Simulation summary

Crystal & Space group & Theory & Result & experimental value \\
\hline
Cs$_4$PbO$_3$ & P2$_1$ & r²SCAN, static, by perturbation theory & max. static d$_{eff}$ (all polarizations parallel) 3.25 pm/V; powder-averaged static SHG coefficient 1.67 pm/V & - \\
2H delafossite AgInO$_2$ & - & r²SCAN0 & calculated minimum direct band gap 3.649 eV & AgInO2 (3-layer polytype, R-3m): smallest direct gap = 3.0 eV (powder, diffuse reflectance) \\
zinc-blende CdS & F-43m & GLLB-SC & calculated E$_g$ 2.36 eV & band gap = 2.42 eV (sphalerite, 298 K) \\
WMo2Te2O15 & Cc & r²SCAN & cell volume per atom 12.2 Å3/atom & - \\